Simulation summary

Na6CuCl8 in #139 / r²SCAN shifted to the HSE06 gap / computed offset of the absorption onset above the band gap 0.55 eV / direct absorption onset at α = 10 μm⁻¹ 3.82 eV / α_dir(589 nm) 0.00 per μm / η_max of an ideal 0.5 μm thick solar cell (direct transitions only) 2.4 %
Pb2Cu10O4(SeO3)4Cl7 in #8 / r²SCAN+rVV10 / shortest Se–O distance 1.69 angstrom / shortest Cu–O distance 1.86 angstrom / shortest Cu–Cl distance 2.09 angstrom / shortest Pb–O distance 2.40 angstrom
NbC in #194 / DFT-r2SCAN / V/N 11 Å^3/atom [observed: NbC (Fm-3m): volume = 11.16 Å³/atom (diffraction)]
Zr2Nb4Mn7 in #166 / DFT-PBEsol / magnetic moment per atom 0.0 Bohr magnetons per atom
HfMnIrRh in #216 / PBEsol+DMFT / maximum dynamically screened moment of a d shell in the paramagnetic state 3.974 μ_B / largest unscreened (instantaneous) d-shell local moment 4.071 μ_B
NaSeBr4 in P-1 / r²SCAN+rVV10 / selenium 4p occupation number per atom 3.5 / bromine 4p occupation number per atom 5.3 / mean energy of the filled bromine 4p states measured from the valence band edge -2.20 eV
La2O2S(01-11) with a Sr2Si(001) overlayer / r²SCAN+rVV10 with HSE06 band edges / valence-band edge of Sr2Si above that of La2O2S 2.78 eV / conduction-band edge of Sr2Si above that of La2O2S -0.51 eV
CoSb2O6 in #162 / r²SCAN+U / vibrational Helmholtz energy A_vib at 50 K 73 meV/atom / vibrational Helmholtz energy A_vib at 100 K 72 meV/atom / vibrational Helmholtz energy A_vib at 200 K 64 meV/atom / vibrational Helmholtz energy A_vib at 298 K 50 meV/atom / vibrational Helmholtz energy A_vib at 600 K -29 meV/atom / vibrational Helmholtz energy A_vib at 1000 K -188 meV/atom
BaCaN4 in #5 / DFT-r2SCAN / upper limit of the phonon spectrum 1535 cm^-1 / average phonon wavenumber 357 cm^-1 / θ_D (from mean phonon frequency) 684 K / widest phononic band gap 993 cm^-1 / zero-point energy correction 66.3 meV/atom / constant-volume specific heat capacity at 298 K 0.513 kJ/(kg K)
Ag2MoO4 in Fd-3m / SCAN / V/N 14 Å^3/atom [observed: volume = 14.45 Å³/atom (298 K, diffraction)]
NiPdV2O8 in #164, T/K = 600 / r²SCAN+U / 50% thermal conductivity accumulation frequency 80 cm^-1 / 90% thermal conductivity accumulation frequency 278 cm^-1
glassy 80SiO2-11.4P2O5-2.9Al2O3-5.7GeO2 (mol%) / DFT-r2SCAN (remark: a learned potential made the glass) / static dielectric constant 4.234
Fe2Se3S in #6 / DFT-HSE06 / computed band-gap energy 1.6 eV
BaCaIr2Si2 in #99 / r²SCAN+rVV10 / total spin magnetic moment with spin-orbit coupling 0.24 μB per formula unit
LaOCl(001) on Nb(110) / r²SCAN+rVV10 (remark: an idealized interface; this method failed its lab check) / static (relaxed-ion) inverse interfacial capacitance -1.1 m²/F / interface contribution to EOT (relaxed ions) -0.4 angstrom
MgZn2-type LuOs2 / DFT-r2SCAN / wavelength of the reflectance dip 470 nm / R at the reflectance dip 55 %
GdNiIn in #189 / DFT-r2SCAN / elastic modulus c11 134 GPa / elastic modulus c12 59.8 GPa / elastic modulus c13 77.8 GPa / elastic modulus c33 110 GPa / elastic modulus c44 57.7 GPa
MnF2 in Pa-3, at 300 K / r²SCAN+U / cubic-to-harmonic force ratio in percent at classical thermal displacements 22 / percent 4-phonon contribution to τ⁻¹ of heat-carrying phonons 12 / percentage of lattice thermal conductivity from wave-like tunnelling 17
Sc3Mg2Ag3 in #71 / DFT-r2SCAN / rigidity modulus 30.0 GPa / Young's modulus E 78.6 GPa / Poisson's ratio 0.31 / density 5.13 g/cc / bulk modulus 69.4 GPa / universal anisotropy 2.0
(100) MgVSiO4 surface in #74 / r²SCAN+U / surface IP 3.5 eV
Ge3SeS2 in #11, holes / HSE06+SOC / maximum power factor divided by relaxation time at 300 K 4.6 ×10¹⁰ W/(m K² s) / maximum power factor divided by relaxation time at 600 K 13 ×10¹⁰ W/(m K² s) / maximum power factor divided by relaxation time at 900 K 24 ×10¹⁰ W/(m K² s)
V2MoAl in #40 / DFT-r2SCAN / elastic modulus c11 326 GPa / elastic modulus c12 127 GPa / elastic modulus c13 105 GPa / elastic modulus c22 280 GPa / elastic modulus c23 173 GPa / elastic modulus c33 277 GPa
Sr2WO4S in P-1 / DFT-r2SCAN / density 5.16 g/cc / E_coh 5.93 eV atom⁻¹
K2CuBr3 in #62, I replacing Br (I(Br)) (site 1 of 3), site fraction 1/24 / DFT-r2SCAN / substitutional energy 0.6 eV